Calculated properties

orthorhombic Cs2TlAlAs2 (Ibam, no. 72) was studied in r2SCAN+rVV10, where its aluminum electric field gradient (Vzz) equals 0.39 ×10²¹ V/m², its aluminum electric field gradient (EFG) asymmetry parameter equals 0.22, its modulus of the aluminum nuclear quadrupole coupling e²Qq/h equals 1.37 MHz, its highest Al NQR frequency equals 0.406 MHz, its arsenic electric field gradient (Vzz) equals 3.26 ×10²¹ V/m² and its arsenic electric field gradient (EFG) asymmetry parameter equals 0.93. Within r2SCAN with HSE06 band edges, a native F interstitial in alpha-CaAlF5 (in the growth that favours it most) is found to have a formation energy E_f of the defect with charge +1 for a Fermi level at the top of the valence band of 0.86 eV, a formation energy E_f of the defect with charge 0 for a Fermi level at the top of the valence band of 1.74 eV and a formation energy E_f of the defect with charge -1 for a Fermi level at the top of the valence band of 4.79 eV. In the lab, K2LiAlF6 (high-temperature form, P3m1) shows a density of 2.996 g/cm³ (single crystal, directly measured density). Within DFT-r2SCAN, cubic K2LiAlF6 (Fm-3m, no. 225) is found to have an E_above_hull of 0.0 meV/atom, a cohesive energy of the solid of 4.71 eV atom⁻¹ and a mass density of 3.15 g/cm3. Experimentally, LaPdBi (F-43m) has a band gap of 0.05 eV (polycrystal, thermal activation of resistivity above room temperature). half-Heusler LaPdBi was studied in DFT-HSE06, where its theoretical Eg equals 0.48 eV. orthorhombic LaFeAl4 (Pmma, no. 51) was studied in DFT-r2SCAN, where its volume equals 18.5 Å³ per atom. Co3GaAl2 (P4/mmm) was studied in DFT-r2SCAN, where its 400–700 nm absorption cross section per volume of a sphere in water in the small-particle limit equals 18 μm²/μm³ and its 700–1350 nm absorption cross section per volume of a sphere in water in the small-particle limit equals 5.9 μm²/μm³. A vacancy on the O sublattice in monoclinic AuAsOS (P21, no. 4) (site 2a at 0.08 -0.08 0.47, in the growth that favours it most) was studied in r2SCAN with HSE06 band edges (remark: further charges may be stable), where its ΔHf (EF = E_VBM + Eg/2) equals 1.05 eV. C incorporated on the N sublattice in monoclinic LiN3 (C2/m, no. 12) (site 2d at 0 0.5 0.5) was studied in DFT-HSE06 (remark: further charges may be stable), where its charge-state transition level (0/-1) referenced to the VBM equals 1.31 eV and its charge-state transition level (0/-1) under the CBM equals 3.71 eV. Within DFT-PBEsol, AgAlSnS4 (I-4) is found to have a lowest optical phonon frequency at Γ (imaginary shown as negative) of 58.06 cm-1, an orientationally averaged electronic relative permittivity εr,∞ of 6.829, a n∞ (orientational average) of 2.613 and a birefringence (ne − no) of -0.040. melilite-type Ba2CoSi2O7 was studied in r2SCAN+U and HSE06 (remark: signs depend on the cell's orientation), where its piezoelectric charge coefficient d14 equals 1.6 pC/N and its piezoelectric charge coefficient d36 equals -1.8 pC/N. rhombohedral CaMnIn4S8 (R3m, no. 160) was studied in DFT-r2SCAN (remark: not the ground state), where its DOS within ~0.4 eV of EF equals 0.100 states/eV per atom, its spin polarisation in the vicinity of the Fermi level equals 96.66 % and its largest atomic spin magnetic moment equals 4.461 μB. Within DFT-r2SCAN, chalcopyrite CdSiAs2 (I-42d, no. 122) is found to have a specific heat c at T = 300 K of 0.314 J/(g K). Electrons in Tm(HCO2)3 (R3m) was studied in DFT-HSE06, where its thermoelectric power at 300 K and a carrier density of 1e+18 cm⁻³ equals -579 μV K⁻¹, its thermoelectric power at 300 K and a carrier density of 1e+19 cm⁻³ equals -382 μV K⁻¹, its thermoelectric power at 300 K and a carrier density of 1e+20 cm⁻³ equals -193 μV K⁻¹ and its thermoelectric power at 300 K and a carrier density of 1e+21 cm⁻³ equals -59 μV K⁻¹. Within r2SCAN+U, orthorhombic NiSO4 (Pnma, no. 62) is found to have a dNN(S–O) of 1.46 Å and a dNN(Ni–O) of 1.98 Å. rhombohedral Ti2FeRhSb2(10-11) surface (R3m, no. 160) (terminated by a half-occupied layer of Rh, with Sb beneath) was studied in DFT-r2SCAN, where its WF equals 4.34 eV. MgGeBr4 (R-3m) was studied in r2SCAN+rVV10, where its mh* (ab plane) equals 1.3 m_e and its c-axis hole effective mass equals 13 m_e. melilite-type Ba2MgGe2O7(001) surface (terminated by 2 Ba, with 2 O beneath, from the bulk band edges) was studied in DFT-HSE06, where its conduction band minimum below the vacuum level equals -1.16 eV. Within DFT-PBEsol, Ni substituting for Si in Sc5SiS4 (I4/m) (1 in 4) is found to have a ΔE_sub of 1.01 eV. Zr on the Sr site in NZP-type SrZr4(PO4)6 was studied in DD-RSH-CAM, where its charge-state transition level (+2/+1) referenced to the VBM equals 4.61 eV, its charge-state transition level (+2/+1) under the CBM equals 4.43 eV, its charge-state transition level (+1/0) referenced to the VBM equals 5.87 eV, its charge-state transition level (+1/0) under the CBM equals 3.17 eV, its charge-state transition level (0/-1) referenced to the VBM equals 7.87 eV and its charge-state transition level (0/-1) under the CBM equals 1.17 eV. Within r2SCAN+rVV10, Al(100) on top of HfSiO4(101), fit 3 is found to have a shortest interfacial contact distance of 1.79 Å and a potential step due to the interface dipole of 1.37 eV. BaPd5In2 (Immm) was studied in DFT-r2SCAN, where its 400–700 nm absorption cross section per volume of a sphere in water in the small-particle limit equals 18 μm²/μm³ and its 700–1350 nm absorption cross section per volume of a sphere in water in the small-particle limit equals 5.7 μm²/μm³. Within r2SCAN + spin-orbit coupling, electrons in 2H-PbI2 (P-3m1) is found to have a thermoelectric power at 600 K and a carrier density of 1e+18 cm⁻³ of -517 μV K⁻¹, a thermoelectric power at 600 K and a carrier density of 1e+19 cm⁻³ of -322 μV K⁻¹, a thermoelectric power at 600 K and a carrier density of 1e+20 cm⁻³ of -151 μV K⁻¹ and a thermoelectric power at 600 K and a carrier density of 1e+21 cm⁻³ of -40 μV K⁻¹. tetragonal MgZrCd (P4/nmm, no. 129) was studied in DFT-PBEsol, where its bulk modulus B equals 67 GPa. In experiments on Li3N (P6/mmm), the Debye temperature is 670 K (alpha, hexagonal, single crystal, calorimetric, heat-pulse relaxation calorimetry). Within DFT-r2SCAN, Li3N (P6/mmm) is found to have a Pugh's ductility index (B/G) of 1.54, a compressional wave velocity of 8.89 km s⁻¹, a transverse elastic wave velocity vt of 5.25 km s⁻¹, an average speed of sound of 5.81 km s⁻¹, a Debye temperature θD of 781 K and a minimum lattice thermal conductivity κ_min of 2.2 W/(m·K). GdI2Cl (C2/m) was studied in r2SCAN+rVV10, where its mean combined spin moment of each Gd atom and the polarization it induces equals 7 μB. Within DFT-r2SCAN, orthorhombic Ca6PdZn5 (Cmmm, no. 65) is found to have an ε2 at 0.5 eV excluding the intraband (Drude) term of 42, an ε2 at 0.75 eV excluding the intraband (Drude) term of 15, an ε2 at 1 eV excluding the intraband (Drude) term of 7.9, an ε2 at 1.25 eV excluding the intraband (Drude) term of 5.5, an ε2 at 1.5 eV excluding the intraband (Drude) term of 4.3 and an ε2 at 2 eV excluding the intraband (Drude) term of 4.7. Within r2SCAN+rVV10, hexagonal Cs3Nb2Cl9(0001) surface (P63/mmc, no. 194) (Cs-terminated, with 3 Cl beneath) is found to have an azimuthally averaged tensile surface stress of 0.1 N/m. Within DFT-r2SCAN, orthorhombic ordered Ga0.2Al0.8Sb (Imm2, no. 44) is found to have a ΔEf of -0.26 eV atom⁻¹. tetragonal AgCuCdGeSe4 (I-4, no. 82) was studied in r2SCAN + spin-orbit coupling (remark: The undoped crystal's own electrons and holes change the coefficient by 10 μV/K or more up to 10¹⁸ per cm³ at 300 K, up to 10¹⁹ at 600 K and up to 10²⁰ at 900 K, and the second set's often at heavier doping and lower temperature too. Those values, of which some even have their sign reversed, hang on the gap, and on giving electrons and holes the same relaxation time. r2SCAN usually makes a gap too narrow. HSE06 gives these bands a gap of 0.76 eV), where its undoped Seebeck coefficient at 300 K equals -176 μV K⁻¹, its undoped Seebeck coefficient at 600 K equals -103 μV K⁻¹ and its undoped Seebeck coefficient at 900 K equals -80 μV K⁻¹. Within DFT-r2SCAN, amorphous Si90La10 oxide (remark: a learned potential made the glass) is found to have a ΔE_form of -2.982 eV atom⁻¹. orthorhombic Sc3Ti3N5(103) surface (Pmmm, no. 47) was studied in DFT-r2SCAN, where its surface energy equals 1.49 J m-2. hexagonal Nb5N6(11-22) surface (P63/mcm, no. 193) was studied in DFT-r2SCAN, where its surface energy equals 2.15 J m-2.